First-principles data

- WHfN2 (P-6m2): PET-OMat-S (machine-learned potential) elastic stiffness c44 171.5 GPa, ν (Hill average) 0.243, polycrystalline longitudinal elastic wave velocity v_l 6.171 km s⁻¹, v_t (polycrystal) 3.595 km s⁻¹, Debye temperature (elastic) 533.6 K
- MnFeO5As (C2/c): r2SCAN+U calculated direct gap E_g^dir 1.48 eV
- Ag4OI2 (I4/mmm): SevenNet-l3i5 (machine-learned potential) lowest optical phonon frequency at Γ (imaginary shown as negative) 14.20 cm-1
- elpasolite BiNaCs2F6: HSE06 hybrid DFT calculated direct gap E_g^dir 6.68 eV
- α-trimagnesium dibismuthide: DFT-LDA arithmetic mean of the Voigt and Reuss shear moduli 16.04 GPa, modulus of elasticity (Hill average) 42.83 GPa, elastic stiffness c11 66.45 GPa, elastic stiffness c12 41.11 GPa, elastic stiffness c13 25.28 GPa, elastic stiffness c33 73.74 GPa [lab value: shear modulus 13.4 GPa (resonant ultrasound spectroscopy), Young's modulus 36 GPa (by resonant ultrasound spectroscopy)]
- PtUO4 (C2/m): r2SCAN meta-GGA magnetic moment 0.00 Bohr magnetons per atom
- CaCuO3 (Pm-3m): DFT (PBEsol) formation energy per atom -1.37 eV per atom
- ferrosoferric oxide (Fe3O4) (Imma): r2SCAN+U saturation magnetisation μ_0M_s 0.61 T, lowest energy among non-FM spin configurations, referenced to FM -178 meV per magnetic atom [lab value: Fe3O4 (Fd-3m): saturation magnetisation 0.599 T]
- hcp hafnium metal, +3% [0001]/[11-20] shear strain: PET-OMAD-S (machine-learned potential) lowest optical phonon frequency at Γ (imaginary shown as negative) 64.04 cm-1
- monoclinic bismuth manganese trioxide (C2/c): r2SCAN meta-GGA formation energy per atom -1.68 eV per atom
- PbPd2La (P4/mmm): PET-OMAD-S (machine-learned potential) B_0 85 GPa
- Zn2Li3NaCl8 (P1): r2SCAN+rVV10 (remark: without LO-TO splitting) highest phonon wavenumber at q = 0 (without LO–TO splitting) 396 cm-1
- lead metagermanate (PbGeO3) (R-3): rev-vdW-DF2 atomic volume 15.6 Å3/atom [lab value: PbGeO3 (P2/c): volume 15.95 Å³/atom (diffraction)]
- CdBaO2 (Cmcm): r2SCAN meta-GGA electron effective mass m* 0.47 mₑ
- ordered Mg0.8Zn0.2Zr (P4/mmm): r2SCAN meta-GGA magnetic moment 0.00 Bohr magnetons per atom
- HfTa3C4 (I4/mmm): PET-OMAD-S (machine-learned potential) (remark: without LO-TO splitting) highest phonon wavenumber at q = 0 (without LO–TO splitting) 662 cm-1
- A15 HgTi3: PBEsol+DMFT at 600 K with a fixed double counting proportion of states on the magnetic ions at the poorer edge of the DMFT band gap, defined as 0 if the gap is absent or set by a broad band 0.0 %
- Al2GaMn4Ta (I4/mmm): r2SCAN meta-GGA crystal density 7.46 g/cm^3, energy relative to the most stable decomposition products 58 meV atom⁻¹, cohesive energy E_c 4.07 eV per atom, Fermi-level density of states 0.24 per eV per atom
- Sn2HfO6 (P-31m): r2SCANh formation energy per atom -2.42 eV per atom
- tantalum oxydichloride (TaOCl2) (C2/m): HSE06+D3 formation energy per atom -1.98 eV per atom [lab value: TaOCl2 (phase not stated): formation enthalpy -2.038 eV/atom (298 K)]
- Ga2NP (R3m): DFT (PBE) atomic volume 16.5 Å3/atom
- CuRbGeS3 (P222_1): r2SCAN+rVV10 crystal density 4.04 g/cm^3, energy relative to the most stable decomposition products 47 meV atom⁻¹, cohesive energy E_c 3.77 eV per atom
- rocksalt titanium monocarbide (Fm-3m), under biaxial strain of +1.2% in the (001) plane: MACE-MPA-0 (machine-learned potential) atomic volume 10.4 Å3/atom [lab value: unstrained TiC (Fm-3m): volume 10.13 Å³/atom (diffraction)]
- Nb2Zr2CN (P4mm): RPBE density of states within about 0.2 eV of the Fermi energy 0.676 states/eV per atom